formula; symmetry; method; remark; volume per atom [Å^3/atom]; observed
ScIn2GaN4; R-3m; LDA; -; 11.2; -
GaPt3; I4/mcm; PET-OMAD-S (machine-learned potential); -; 14.7; GaPt3 (P4/mbm): volume = 14.76 Å³/atom (diffraction)
B33 TiNi; Cmcm; EAM (force field); doubtful: it relaxed to a cell whose proportions differ from the given one's by over 8%; 14.2; TiNi (P21/m): volume = 13.64 Å³/atom (diffraction)
AuNaSi; Imm2; r²SCAN; -; 18.9; -